First-principles data

With DFT-PBEsol, we obtain for hexagonal AlYCO (P63mc) a hole effective mass (harmonic mean over directions) of 0.637 mₑ, a polycrystalline shear modulus in the Voigt-Reuss-Hill approximation of 103.2 GPa, an isotropic Young's modulus in the Voigt–Reuss–Hill (VRH) scheme of 255.3 GPa, a c11 of 300.1 GPa and a c12 of 80.85 GPa.

With DFT-PBEsol, we obtain for rhombohedral TaLiSe3 (R3c) a hole effective mass (harmonic mean over directions) of 0.323 mₑ, a polycrystalline shear modulus in the Voigt-Reuss-Hill approximation of 21.97 GPa, an isotropic Young's modulus in the Voigt–Reuss–Hill (VRH) scheme of 57.76 GPa, a c11 of 84.56 GPa, a c12 of 27.96 GPa and a c13 of 37.44 GPa.

Calculations on tetragonal Pb2CdSeTe2 (I-4m2) with TASK (remark: doubtful) yield a hole effective mass (harmonic mean over directions) of 1.441 mₑ.

Calculations on rhombohedral Y2MgSiO6 (R-3) with BEEF-vdW (remark: doubtful) yield a hole effective mass (harmonic mean over directions) of 2.117 mₑ.

With DFT-r2SCAN, we obtain for zincblende MgSe (F-43m) (+3.38% [001]/[110] shear strain) a hole effective mass (harmonic mean over directions) of 0.598 mₑ, a strain-induced change in total energy of 2.447 meV per atom and a shear stress σs of 0.884 GPa.

Calculations on face-centered cubic Ar with r2SCAN+rVV10 (remark: doubtful) yield a hole effective mass (harmonic mean over directions) of 2.369 mₑ.

Calculations on ilmenite-type ZnGeO3 (+1.5% [1-100]/[0001] shear strain) with DFT-r2SCAN (remark: doubtful) yield a hole effective mass (harmonic mean over directions) of 2.191 mₑ.

With r2SCAN+SOC, we obtain for rhombohedral ordered Rb0.8K0.2H (R-3m) (remark: doubtful) a hole effective mass (harmonic mean over directions) of 1.024 mₑ.

Calculations on CaMgHgF6 (Imm2) with DFT-HSE06 (remark: doubtful) yield a hole effective mass (harmonic mean over directions) of 3.621 mₑ.

Calculations on K2CaCd2Te4 (C2/m) with DFT-r2SCAN yield a hole effective mass (harmonic mean over directions) of 0.593 mₑ.

With DFT-r2SCAN, we obtain for tetragonal MgAs2 (I4122) a hole effective mass (harmonic mean over directions) of 0.325 mₑ, a polycrystalline shear modulus in the Voigt-Reuss-Hill approximation of 20.59 GPa, an isotropic Young's modulus in the Voigt–Reuss–Hill (VRH) scheme of 53.29 GPa, a c11 of 52.66 GPa, a c12 of 39.39 GPa and a c13 of 29.61 GPa.

Calculations on beta-YSF with DFT-PBEsol yield a hole effective mass (harmonic mean over directions) of 0.586 mₑ.

Calculations on Pb2Zn3STe4 (R3m) with DFT-PBEsol (remark: doubtful: the gap is so narrow that the bands may be inverted) yield a hole effective mass (harmonic mean over directions) of 0.313 mₑ.

Calculations on Rb2Pb2STe2 (C2/m) with vdW-DF3-opt2 yield a hole effective mass (harmonic mean over directions) of 0.561 mₑ.

Calculations on orthorhombic AlGaB2As4 (Amm2) with DFT-PBEsol yield a hole effective mass (harmonic mean over directions) of 0.187 mₑ, a polycrystalline shear modulus in the Voigt-Reuss-Hill approximation of 64.25 GPa, an isotropic Young's modulus in the Voigt–Reuss–Hill (VRH) scheme of 157.5 GPa, a polycrystalline Poisson's ratio ν (Hill average) of 0.226 and an estimated Vickers hardness (empirical correlation) of 9.702 GPa.

Calculations on HfTi2O6 (Cm) with MVS yield a hole effective mass (harmonic mean over directions) of 1.598 mₑ.

Calculations on In3GaSe3S (Cm) (-1% biaxial strain in the (100) plane) with DFT (LDA) yield a hole effective mass (harmonic mean over directions) of 0.245 mₑ.

Calculations on trigonal Zn2CaP2 (P-3m1) with PBEsol+SOC yield a hole effective mass (harmonic mean over directions) of 0.228 mₑ.

With DFT (LDA), we obtain for WSe2 (P-6m2) (at 2 GPa) (remark: doubtful) a hole effective mass (harmonic mean over directions) of 1.120 mₑ. Experiment gives WSe2 (2H (Bernal-stacked) bilayer, P63/mmc) a hole mass of 0.38 m_e (few layers, 2 layers, scanning SET compressibility).

Calculations on a sheet of WMoO6 (+0.8% biaxial strain in its plane) with DFT (LDA) yield a hole effective mass (harmonic mean over directions) of 1.210 mₑ.

With TPSS, we obtain for marcasite FeS2 (Pnnm) (+2.4% uniaxial strain along [010], other dimensions held) a hole effective mass (harmonic mean over directions) of 0.950 mₑ, a strain-induced change in total energy of 8.952 meV per atom and an axial stress under uniaxial loading (tensile positive) of 8.634 GPa.

With TASK, we obtain for tetragonal Ge2Pb3ZnO6 (P4mm) a hole effective mass (harmonic mean over directions) of 0.904 mₑ.

Calculations on triclinic Al2Ga2Te5Se (P1) with mBJ (remark: doubtful) yield a hole effective mass (harmonic mean over directions) of 0.501 mₑ.

Calculations on Ag4Cl2IBr (I-4) with DFT (LDA) yield a hole effective mass (harmonic mean over directions) of 0.549 mₑ.